r2SCAN+U predicts that CuTi3Sn2P6O24 (space group P1) has an average volume per atom of 13.0 Å³/atom.
HSE06 predicts that wurtzite gallium mononitride (space group P63mc) has an average volume per atom of 11.4 Å³/atom. In experiments on it, the volume is 11.52 Å³/atom (diffraction).
r²SCAN predicts that AlGaAuCa (space group C2/m) has an average volume per atom of 19.7 Å³/atom.
revTPSS gives TlTaS3 (space group Pnma) an average volume per atom of 23.1 Å³/atom. Measurements on it find a volume of 22.97 Å³/atom (diffraction).